First-principles data

| formula | symmetry | system | theory | remark | result | lab value |
|---|---|---|---|---|---|---|
| CrBaP2O7 | P-1 | - | r²SCAN+U and HSE06 | - | highest longitudinal-optic (LO) polar mode frequency 1258 1/cm | - |
| Ru2Mo2V3TiN4 | C2 | - | optPBE-vdW | - | volume 11.5 Å³/atom | - |
| Mo2O3 | R-3c | +1.5% uniaxial strain along [11-20] | GGA-PBEsol | without LO-TO splitting | highest-frequency Γ mode without LO–TO splitting 719 1/cm | - |
| Rb4SiTe4 | P42/nmc | - | r²SCAN+rVV10 shifted to the HSE06 gap | - | computed energy difference ΔE (absorption onset minus band gap) 0.26 eV; direct absorption onset at α = 10 μm⁻¹ 3.27 eV; 589 nm absorption coefficient due to k-conserving transitions 0.00 per μm; ideal solar cell efficiency for a 0.5 μm thick absorber with direct absorption only 7.9 % | - |
| Ba6TeSe5 | C2/m | T/K = 300 | r²SCAN+rVV10 | - | median free path ℓ of the phonons that carry heat 33 nm; thermal-conductivity-weighted median phonon group velocity 1.7 km/s; median phonon lifetime (heat-carrying modes) 18 ps | - |
| Cu4Hf3Si2 | P-62m | - | r²SCAN | - | Tc (μ* = 0.10) 0.00 K; Tc (μ* = 0.16) 0.00 K | - |
| thortveitite-type cobalt pyrophosphate | - | - | CHGNet 0.3.0 (machine-learned potential) | - | volume 11.1 Å³/atom | volume 11.36 Å³/atom (298 K, diffraction) |
| silicon carbide | - | gallium diffusing interstitially, 4H, triply positive | r²SCAN | this method missed its lab check | hopping barrier within the (0 0 1) plane 1.61 eV | - |
| PaCsN2 | R-3m | - | r²SCAN shifted to the HSE06 gap with spin–orbit coupling | - | computed energy difference ΔE (absorption onset minus band gap) 0.67 eV; direct absorption onset at α = 10 μm⁻¹ 3.38 eV; 589 nm absorption coefficient due to k-conserving transitions 0.13 per μm; ideal solar cell efficiency for a 0.5 μm thick absorber with direct absorption only 9.9 % | - |
| AlNbRu2 | Fm-3m | - | r²SCAN | - | bulk modulus K 248 GPa | - |
| AlTaB | Cmcm | - | r²SCAN | - | absorptive part of the interband relative permittivity at 0.5 eV 24; absorptive part of the interband relative permittivity at 0.75 eV 20; absorptive part of the interband relative permittivity at 1 eV 15; absorptive part of the interband relative permittivity at 1.25 eV 11; absorptive part of the interband relative permittivity at 1.5 eV 9.6; absorptive part of the interband relative permittivity at 2 eV 11 | - |
| Au3Ag2Ca2 | C2/m | - | r²SCAN | - | stiffness coefficient c44 30.8 GPa; stiffness coefficient c55 20.7 GPa; stiffness coefficient c66 26.9 GPa; stiffness coefficient c15 -2.5 GPa; stiffness coefficient c25 2.9 GPa; stiffness coefficient c35 6.7 GPa | - |
| In2Pd8Ti | C2/m | - | r²SCAN | - | ωp 3.31 eV; RMS Fermi velocity 3.66 ×10⁵ m/s; ρ0λ product 18.1 ×10⁻¹⁶ Ω m²; lowest plasma frequency ωp 3.02 eV; ωp,max 3.46 eV; resistivity × MFP along the best axis 16.0 ×10⁻¹⁶ Ω m² | - |
| SnGeO4 | Cmmm | - | r²SCANh | - | enthalpy of formation -1.80 eV per atom | - |
| ReOBr4 | I4/m | - | r²SCAN+rVV10 | - | Re 5d contribution to N(EF) in states per eV per Re atom 0.78; O 2p contribution to N(EF) in states per eV per O atom 0.033; Br 4p contribution to N(EF) in states per eV per Br atom 0.32 | - |
| CaSb2O4 | P42/mbc | - | r²SCAN | - | K/μ 2.74; compressional wave velocity 3.68 km/s; vt 1.82 km/s; mean sound speed 2.04 km/s; θ_Debye 229 K; κ_min 0.58 W/m-K | - |
| Zr3Y4O12 | P-1 | - | Boltzmann equation in the hybrid HSE06 | - | coherence fraction κC/κL at 300 K (HSE06, BTE) 9.47 %; ratio of largest to smallest principal lattice thermal conductivity at 300 K from the phonon Boltzmann equation at the HSE06 level 1.34; smallest principal value of the HSE06 BTE lattice thermal conductivity tensor at 300 K 5.34 W/m-K; avg. phonon linewidth/frequency (300 K, BTE, HSE06) 2.16 %; orientation-averaged phonon thermal conductivity at 300 K calculated with the HSE06 hybrid functional 6.2 W/m-K | - |
| GaRh2CaGe | P4/nmm | - | r²SCAN | - | L* 80; CIELAB a* 1; CIE b* 5; C*ab 6 | - |
| Pt6Y2Ge | P-3m1 | - | r²SCAN | - | DOS at EF 0.34 per eV per atom | - |
| P63/mmc Co(10-10) on P4/nmm LaOF(101) | - | - | r²SCAN+rVV10 | - | shortest interatomic distance across the interface 1.96 Å; interface dipole (ID) 1.42 eV | - |
| Zn2Ag2LaMg | P-3m1 | - | rSCAN | doubtful: it includes the strain energy of another functional's geometry | enthalpy of formation -0.26 eV per atom | - |
| Ga2S3 | Cmc21 | - | r²SCAN+rVV10 | - | specific heat cv at 298 K 0.473 J/(g K) | - |
| C5H4ClNO3S | P21/c | - | r²SCAN+rVV10 | - | distance to the convex hull 272 meV atom⁻¹; cohesion energy 4.80 eV per atom; ρ 2.02 g/cc | - |
| ScYBa3S6 | R-3c | - | r²SCAN+rVV10 | - | computed Eg^dir 2.43 eV | - |
| Hf6RuAl2 | P-62m | - | r²SCAN | - | modulus of rigidity 62.7 GPa; Young's modulus (Y) 161 GPa; negative ratio of transverse to axial strain 0.28; ρ 11.4 g/cc; B 125 GPa; universal anisotropy index A^U 0.16 | - |
| Cs3As2Cl9 | P-3m1 | - | r²SCAN+rVV10 | - | bulk modulus K 17 GPa | - |
| HIO3 | P212121 | (100) surface, ending in O over H, I and O, from the bulk band edges | HSE | - | surface ionization potential (IP) 7.56 eV | - |
| CaGeSe2 | Pmn21 | T/K = 300 | r²SCAN+rVV10 | - | median free path ℓ of the phonons that carry heat 3.6 nm; thermal-conductivity-weighted median phonon group velocity 2.0 km/s; median phonon lifetime (heat-carrying modes) 1.9 ps | - |
| V2ZnO4 | Cm | - | r²SCAN+U | - | enthalpy of formation -2.27 eV per atom | - |
| Mo4N3 | P63/mmc | (20-21) surface | r²SCAN | - | surface formation energy 2.47 J m-2 | - |
| Fe2TaB2 | P4/mbm | - | r²SCAN | - | ρ 10.22 g/cc; energy above the lowest-energy combination of other phases 419 meV atom⁻¹; cohesion energy 6.01 eV per atom; electronic DOS g(EF) 0.25 per eV per atom | - |
| AuLa2Ge3 | Imm2 | - | r²SCAN | - | ρ 8.02 g/cc | - |